First-principles data

r2SCAN+rVV10 with HSE06 band edges predicts that N on B's site in h-BN (space group P63/mmc) (remark: further charges may be stable; The perfect crystal gains by a distortion that a defect or a carrier set off in another calculation, so it is probably unstable at 0 K, and these numbers are for the undistorted form) has a zero phonon line (electron capture at charge +1) of 3.01 eV, a relaxation energy (electron capture at charge +1) of 0.99 eV, a mean phonon energy (electron capture at charge +1) of 78 meV, a lower bound on the Huang Rhys factor (electron capture at charge +1) of 12.6, a classical barrier to nonradiative capture (electron capture at charge +1) of 1.03 eV and an emission peak if radiative (electron capture at charge +1) of 2.02 eV.

r²SCAN predicts that InMn4Zr5 (space group P4/mmm, #123) has a colour CIELAB (L*) of 78, a colour CIELAB (a*) of 1, a colour CIELAB (b*) of 4 and a colour CIELAB (C*) of 4.

r²SCAN predicts that the (100) face of Hf2IrO8W (space group Cmm2, #35) (10.2-Å-thick slab) has a density of states within about 0.2 eV of the Fermi level of 0.392 states/eV per atom.

r²SCAN gives AuI4KO12 (space group P1, #1) (at T = 300 K) a lattice thermal conductivity (a) of 0.42 W/(m K), a lattice thermal conductivity (b) of 0.78 W/(m K) and a lattice thermal conductivity (c) of 1.1 W/(m K).

r²SCAN gives NiNpRbS4 (space group P21/m, #11) a band centre from the valence band top (filled shells, Np 5f) of -0.95 eV, an electrons per atom (filled shells, S 3p) of 4.6 and a band centre from the valence band top (filled shells, S 3p) of -2.66 eV.

phonons at Γ and the response to a field (r2SCAN) gives wurtzite CdTe (space group P63mc) (temperature: 900, bands: hse06, carriers: electrons, doping: 19) a static permittivity, as AMSET was given it of 10.4 and a polar phonon's effective energy of 20 meV.

HSE06 predicts that vanadium aluminum carbide MAX phase (space group P63/mmc, #194) has an energy of formation of -0.62 eV per atom. Experimentally, it has a formation enthalpy of -188 kJ/mol (at 298 K, from a reaction's equilibrium temperature).

r2SCAN + spin-orbit coupling gives Pd2Pt4V (space group C2/m, #12) an orbital moments (spins along b, V) of 0.034 μB.